Computed values

Compound & Space group & Case & Functional & Remark & Result & experiment \\
\hline
Li3PbSb3Te7 & R3 & - & r2SCAN+rVV10 & - & electron effective mass m* 0.20 m₀ & - \\
cubic LiI & - & - & GGA-PBEsol & without LO-TO splitting & highest Γ-point phonon frequency 161 cm^-1 & LiI (Fm-3m): highest zone-centre phonon 144 cm⁻¹ (film, far-infrared transmission) \\
L10 TiGa & P4/mmm & - & r²SCAN & - & bandwidth of hyperbolic dispersion 0.00 eV; chroma C* 2; perceptual lightness L* 74; a* (+ red, − green) 1; CIELAB b* 1; smallest principal value of ħω_p 4.42 eV & - \\
La-Mg compound La5Mg & Cmmm & - & GGA-PBEsol & - & formation energy per atom 0.0 eV atom⁻¹ & - \\
layered LiCoO2 & R-3m & -1.2% biaxial strain in the (0001) plane & GGA-PBEsol & - & E_strain 3.354 meV/atom; mean biaxial stress (tension positive) -5.345 GPa & - \\
BaPd3Tl2 & P6mm & - & r²SCAN & - & bulk resistivity at room temperature 13 μΩ·cm & - \\
Cr2VS3 (chromium vanadium sulfide) & P6_3/mcm & - & r²SCAN & - & maximum on-site magnetic moment 3.40 Bohr magnetons; μ_0M_s 0.00 T; absolute DOS spin polarization at E_F 0.0 %; FM stabilisation energy against the most favourable competing order -156.6 meV per magnetic atom & - \\
NbMoN2 (niobium molybdenum nitride) & Imm2 & - & GGA-PBE & - & volume 11 Å³ per atom & - \\
wurtzite ZnS & P63mc & - & GGA-PBEsol & - & Debye characteristic temperature from elastic data 352.4 K & ZnS (phase not stated): Debye temperature 310 K \\
U3Fe4Ge4 (uranium iron germanide) & Immm & - & r²SCAN & the crystal is unstable & energy released on reaction with ice 3.58 eV per molecule & - \\
Fe2O(AsO4) & Pnma & - & r2SCAN+U & - & largest altermagnetic band splitting 0.06 eV; mean altermagnetic band splitting 0.004 eV; stabilization energy of the best altermagnetic state over the best non-altermagnetic state 15.4 meV per magnetic atom & - \\
K2AgP (potassium silver phosphide) & Cmcm & - & r2SCAN+rVV10 & - & ρ_calc 3.29 g/cm3; ΔE vs. competing phases -45 meV/atom; cohesive energy E_c 2.58 eV atom⁻¹ & - \\
Rb3BrF2 & P-3m1 & - & HSE & - & calculated minimum direct band gap 5.16 eV & - \\
YO(OH) & P21/m & - & r²SCAN & - & ρ_calc 4.58 g/cm3; ΔE vs. competing phases -25 meV/atom; cohesive energy E_c 5.90 eV atom⁻¹ & - \\
ReNF & Pna2_1 & no spin & r²SCAN & - & formation energy per atom -0.6 eV atom⁻¹ & - \\
WMoC (tungsten molybdenum carbide) & R3m & - & r²SCAN & - & lowest optical phonon frequency at Γ (imaginary shown as negative) 135.6 cm^-1; 300 K lattice-scattering resistivity in the basal plane 11.89 μΩ·cm; phonon-limited resistivity along the c axis at 300 K 18.21 μΩ·cm; λ 0.489; electron mean free path at 300 K 6.558 nm & - \\